First-principles data

tetragonal TiTaC2 (space group P4/mmm, No. 123), 1 + 1 superlattice
functional: DFT-PBE
density of electronic states g(E) within roughly 0.4 eV on either side of the Fermi level: 0.298 states/eV per atom
ħω_p (directional average): 6.197 eV
bare in-plane plasma frequency ωp,ab: 6.204 eV
Drude plasma energy ħω_p along the c axis: 6.183 eV
⟨ρλ⟩ (orientational average): 9.402 10⁻¹⁶ Ω m²
ab-plane ρ × λ: 9.407 10⁻¹⁶ Ω m²

cubic TlTi3N (space group Pm-3m, No. 221)
functional: DFT-PBE
net magnetic moment μ: 0.00 μB/atom

hexagonal hafnium diboride
functional: PBE+SOC
density of electronic states g(E) within roughly 0.2 eV on either side of the Fermi level: 0.099 states/eV per atom

cubic Mg17Li12 (space group I-43m, No. 217)
functional: DFT-r2SCAN
volumetric mass density: 1.38 g cm⁻³
formation energy with respect to competing phases: 25 meV atom⁻¹
cohesive energy per atom: 1.69 eV atom⁻¹
DOS at the Fermi level: 0.42 per eV per atom

orthorhombic MoWSe4 (space group Pmma, No. 51)
functional: r2SCAN+D4 with independent particles and r2SCAN+D4's gap
spread of the absorption onset energy E_onset between polarisations: 0.85 eV

tetragonal NbHfSe (space group P4/nmm, No. 129)
functional: r2SCAN+rVV10
volumetric mass density: 9.70 g cm⁻³
formation energy with respect to competing phases: 15 meV atom⁻¹
cohesive energy per atom: 6.29 eV atom⁻¹
DOS at the Fermi level: 0.56 per eV per atom

monoclinic MnB2O4 (space group C2/c, No. 15), double counting: following, kelvin: 600
functional: PBEsol+DMFT at 600 K, paramagnetic
PM-phase electronic gap within DMFT: 5.8 eV
largest PM-state long-lived site magnetic moment along one axis calculated with DMFT: 4.9 Bohr magnetons
maximum root-mean-square z component of the instantaneous local moment in DMFT: 4.89 Bohr magnetons

trigonal TiHf2Si3 (space group P-3m1, No. 164)
functional: DFT-PBE
atomic volume: 18.2 Å³ per atom

VFe4As4 (space group C2/m)
functional: DFT-PBEsol
volumetric mass density: 7.63 g cm⁻³

TiCoCuAl (space group P4mm), -0.8% biaxial strain in the (001) plane
functional: vdW-DF-cx
density of electronic states g(E) within roughly 0.2 eV on either side of the Fermi level: 0.678 states/eV per atom
Fermi velocity averaged over the Fermi surface: 3.068 10⁵ m/s

orthorhombic Mn2CsPO (space group Cmcm, No. 63)
functional: r2SCAN+rVV10
atomic volume: 21.9 Å³ per atom

tetragonal MoSnSe4 (space group I-4, No. 82)
functional: PET-OMAD-S (machine-learned potential)
formation energy from the elements: -0.15 eV atom⁻¹

L1₁-ordered CuPt, +3% biaxial strain in the (0001) plane
functional: DFT-PBE
lowest optical phonon frequency at Γ (imaginary shown as negative): 114.7 cm^-1

zinc-blende indium phosphide, -1.2% uniaxial strain along [111]
functional: mBJ
theoretical direct band gap: 1.577 eV
experiment: unstrained InP (cubic (-43m), F-43m): band gap = 1.35 eV

cubic PuInBa2O6 (space group Fm-3m, No. 225)
functional: DFT-r2SCAN
volumetric mass density: 7.76 g cm⁻³
formation energy with respect to competing phases: -49 meV atom⁻¹
cohesive energy per atom: 5.54 eV atom⁻¹

trigonal rubidium aluminum sulfate (RbAl(SO4)2) (space group P-3, No. 147)
functional: DFT-r2SCAN
net magnetic moment μ: 0.00 μB/atom

NaCl-type sodium bromide
functional: DFT-PBEsol
hole effective mass mh* harmonically averaged over directions: 0.947 m_0
arithmetic mean of the Voigt and Reuss shear moduli: 12.33 GPa
VRH Young's modulus: 31.17 GPa
elastic stiffness constant C11: 47.36 GPa
elastic stiffness constant C12: 9.42 GPa
experiment: shear modulus = 11.6 GPa, Young's modulus = 29.26 GPa (NaCl structure, polycrystal, 298 K, Voigt-Reuss-Hill average of single-crystal constants, from single-crystal elastic constants), C11 = 38.7 GPa (rock-salt, single crystal, 293 K), C12 = 9.7 GPa (rock-salt, single crystal, 293 K)

orthorhombic vanadium antimonate (VSbO4) (space group Cmmm, No. 65)
functional: r2SCAN+U
volumetric mass density: 5.94 g cm⁻³
formation energy with respect to competing phases: 26 meV atom⁻¹
experiment: VSbO4 (P42/mnm): density = 5980 kg/m³

orthorhombic Co2FeWP2 (space group Pmc21, No. 26), -4.5% biaxial strain in the (001) plane, other dimensions held
functional: DFT-PBE
remark: doubtful
energy relative to the unstrained structure: 93.88 meV atom⁻¹

cubic uranium trioxide (UO3) (space group Pm-3m, No. 221)
functional: r2SCAN+D4
formation energy from the elements: -3.23 eV atom⁻¹
experiment: formation enthalpy = -1214.2 kJ/mol (δ, 298 K)

monoclinic Be2Mn3N (space group C2/m, No. 12)
functional: r2SCAN+rVV10
highest magnetic moment on any atom: 3.65 Bohr magnetons
magnetization: 0.00 T
magnitude of the spin polarization at the Fermi level: 0.0 %
E(lowest non-FM order) − E(FM): -141.1 meV per magnetic atom

rhombohedral TaNaP2 (space group R-3m, No. 166)
functional: BLYP
remark: doubtful: it includes the strain energy of another functional's geometry
formation energy from the elements: -0.56 eV atom⁻¹

hexagonal TlRh6As4 (space group P-6m2, No. 187)
functional: DFT-r2SCAN
net magnetic moment μ: 0.00 μB/atom

CuAu-ordered AlGaN2 (space group P-4m2, No. 115), +0.8% biaxial strain in the (001) plane
functional: DFT-HSE06
theoretical band gap Eg: 4.14 eV

cubic MnBa2TeO6 (space group Fm-3m, No. 225)
functional: DFT-r2SCAN
μ_0M (r2SCAN): 0.00 T

trigonal Co2RhNi (space group P3m1, No. 156)
functional: SevenNet-l3i5 (machine-learned potential)
bulk modulus: 226 GPa

rhombohedral bismuth triiodide (BiI3) (space group R-3c, No. 167)
functional: r2SCAN+rVV10
atomic volume: 41.7 Å³ per atom
experiment: BiI3 (R-3): volume = 42.23 Å³/atom (diffraction)

monoclinic cadmium tetraiodomercurate (HgCdI4) (space group C2/m, No. 12)
functional: HSE06+D3
theoretical smallest direct band-gap energy Eg,dir: 2.04 eV
theoretical SOC-corrected band gap: 1.64 eV
volumetric mass density: 6.59 g cm⁻³
formation energy with respect to competing phases: 27 meV atom⁻¹

Ta3Te2Se4 (space group P3m1)
functional: optB86b-vdW
volumetric mass density: 8.74 g cm⁻³
DOS at the Fermi level: 1.078 per eV per atom

rhombohedral cadmium aluminum selenide (CdAl2Se4) (space group R-3m, No. 166)
functional: HSEsol
net magnetic moment μ: 0.00 μB/atom

monoclinic Sn2BiNaTe4 (space group C2/m, No. 12)
functional: DFT-r2SCAN
volumetric mass density: 6.17 g cm⁻³
formation energy with respect to competing phases: 7 meV atom⁻¹
cohesive energy per atom: 2.82 eV atom⁻¹

trigonal Ta4ScC3F (space group P-3m1, No. 164)
functional: r2SCAN+D4
net magnetic moment μ: 0.00 μB/atom